Computed values

titanite-type TaAlCaO5, conduction electrons
functional: r2SCAN+SOC
Seebeck coefficient at 600 K (doping 1e+18 per cm³): -734 μV/K
Seebeck coefficient at 600 K (doping 1e+19 per cm³): -536 μV/K
Seebeck coefficient at 600 K (doping 1e+20 per cm³): -340 μV/K
Seebeck coefficient at 600 K (doping 1e+21 per cm³): -160 μV/K

CoMgO2 [P4/mmm, No. 123]
functional: r2SCAN+U
density: 5.05 g/cm³
energy above competing phases: -3 meV/atom

Sn5GaMn6Hf [P-6m2, No. 187]
functional: DFT (r2SCAN)
calculated band gap: 0.00 eV

Ag2KF4 [C2/c, No. 15]
functional: hybrid DFT (HSE06)
calculated least direct gap: 1.72 eV

Zn4SeS3 [R3m, No. 160]
functional: hybrid DFT (HSE06)
calculated band gap: 2.72 eV

Hg2Ge2As3P [C2], electrons
functional: r2SCAN+SOC
remark: The undoped crystal's own electrons and holes change the coefficient by 10 μV/K or more up to 10¹⁸ per cm³ at 300 K, up to 10¹⁹ at 600 K and up to 10¹⁹ at 900 K, and the second set's often at heavier doping and lower temperature too. Those values hang on the gap, and on giving electrons and holes the same relaxation time. r2SCAN usually makes a gap too narrow. HSE06 gives these bands a gap of 0.04 eV
highest power factor over relaxation time (300 K): 4.8 ×10¹⁰ W/(m K² s)
highest power factor over relaxation time (600 K): 20 ×10¹⁰ W/(m K² s)
highest power factor over relaxation time (900 K): 45 ×10¹⁰ W/(m K² s)

In2O3 [Pbcn, No. 60], oxygen-site carbon, site 8d at 0.15 0.39 0.4
functional: r2SCAN with HSE06 band edges
remark: further charges may be stable
transition level above valence band (+1/0): 2.46 eV
transition level below conduction band (+1/0): 0.01 eV

AlPt6La2Si [Pmmn, No. 59]
functional: DFT (r2SCAN)
quadrupole coupling size (Al): 9.00 MHz
highest NQR line (Al): 2.70 MHz
field gradient Vzz (Si): -1.45 ×10²¹ V/m²
field gradient's asymmetry (Si): 0.79

AgPd5Mg2 [Pbam, No. 55]
functional: DFT (r2SCAN)
interband ε2 (0.5 eV): 63
interband ε2 (0.75 eV): 32
interband ε2 (1 eV): 20
interband ε2 (1.25 eV): 14
interband ε2 (1.5 eV): 15
interband ε2 (2 eV): 17

AlIn2N3 [Cmc21, No. 36], hole self-trapping
functional: DFT (r2SCAN)
remark: no self-trapped carrier was found
trapping energy: 0.00 eV

La2TeS2 [P-3m1, No. 164]
functional: r2SCAN+rVV10
mean electron mass: 0.68 m_e

Cu2Ge [P4/nmm, No. 129]
functional: DFT (r2SCAN)
mean Bader charge (Cu): 0.02 e
mean Bader charge (Ge): -0.04 e

FeMnSb [Pnma, No. 62]
functional: DFT (r2SCAN)
states at Fermi level with spin-orbit coupling: 0.32 per eV per atom

CoTh3Si2 [Pnma, No. 62]
functional: DFT (r2SCAN)
largest atomic moment: 0.79 μB
magnetisation: 0.09 T
size of the spin polarisation at Fermi level: 22 %
lead of parallel spins over the best other order: 19 meV per magnetic atom

CsKPdO2 [C2/m]
functional: DFT (PBEsol)
bulk modulus: 52 GPa

RbSrI3 [Cmcm]
functional: AFQMC on cohesion (with the RPA's size correction)
cohesive energy by AFQMC: 3.245 eV per atom
share of the cohesive energy that comes from correlation: 27 %

Pd3Sn [Pmmn]
functional: DFT (r2SCAN)
volume: 16.0 Å³/atom
experiment: Pd3Sn (Pm-3m): volume = 15.71 Å³/atom (diffraction)

ZnTa3 [P4/mmm, No. 123]
functional: DFT (r2SCAN)
electrons per atom (filled shells, Ta 5d): 4.2
band centre from the Fermi level (filled shells, Ta 5d): -1.93 eV
electrons per atom (filled shells, Zn 3d): 9.9
band centre from the Fermi level (filled shells, Zn 3d): -7.23 eV

Pt2Ni3Co5 [Amm2, No. 38], +2.25% shear strain between [010] and [001]
functional: HSEsol
density of states within about 0.2 eV of the Fermi level: 0.296 states/eV per atom
spin polarisation near the Fermi level: -26.88 %
largest spin moment on one atom: 2.251 μB

Zn2HgCdTe4 [Cm, No. 8]
functional: DFT (PBEsol)
energy of formation: -0.32 eV/atom

Tm2DyTl3Se6 [C2/m, No. 12]
functional: r2SCAN+rVV10
nearest neighbours (Tm–Se): 2.82 Å
nearest neighbours (Dy–Se): 2.85 Å
nearest neighbours (Tl–Se): 3.27 Å

C8H6F3IO6S [P-1]
functional: hybrid DFT (HSE06)
calculated band gap: 4.33 eV

Nb5Ge3C [P63/mcm, No. 193]
functional: DFT (r2SCAN)
volume: 15.3 Å³/atom

Rh2Th [P63/mmc, No. 194]
functional: DFT (r2SCAN)
reflectance (450 nm): 56 %
reflectance (550 nm): 54 %
reflectance (633 nm): 57 %
reflectance (650 nm): 57 %

RhLaSr3O6 [R-3c, No. 167]
functional: DFT (r2SCAN)
remark: without LO-TO splitting
top optical phonon: 545 cm-1

K4U3NbO12 [Im-3m]
functional: r2SCAN+U
electron density of states mass: 11 m_e
effective density of conduction states at 300 K: 9.6e+20 per cm³
distance to the next conduction band of its spin: 0.00 eV
hole density of states mass: 49 m_e
effective density of valence states at 300 K: 8.5e+21 per cm³
distance to the next valence band of its spin: 0.00 eV

(010) NaKC2 surface [Pnma, No. 62], 13.6 Å film
functional: r2SCAN+D3(BJ)-ATM
surface energy: 0.57 J/m2

CoNiMgF6 [P-31c, No. 163]
functional: r2SCAN+U
gap slope with pressure: -10.3 meV/GPa
calculated gap slope with log volume: 1.13 eV
calculated least direct gap slope with log volume: 1.17 eV
log moment slope with log volume: 0.03
hydrostatic bulk modulus: 109 GPa

Ti4FeNi [P4/mmm], (110) surface, 8.4 Å film
functional: r2SCAN+rVV10
surface energy: 2.39 J/m2

SnGe [P21/m], (001) surface
functional: DFT (r2SCAN)
surface energy: 0.83 J/m2

VCuBaS3 [Cmcm, No. 63]
functional: r2SCAN+SOC
orbital moments (spins along b, Cu): 0.003 μB
orbital moments (spins along b, V): -0.032 μB
orbital moments (spins along c, Cu): 0.007 μB
orbital moments (spins along c, V): -0.036 μB

(0001) Cu2CaSrAs2 surface [P-3m1, No. 164], terminated by a half layer of Sr, with CuAs beneath
functional: DFT (r2SCAN)
remark: The ionisation energy lies outside the usual range, so it may be wrong
tensile surface stress averaged over directions: 0.6 N/m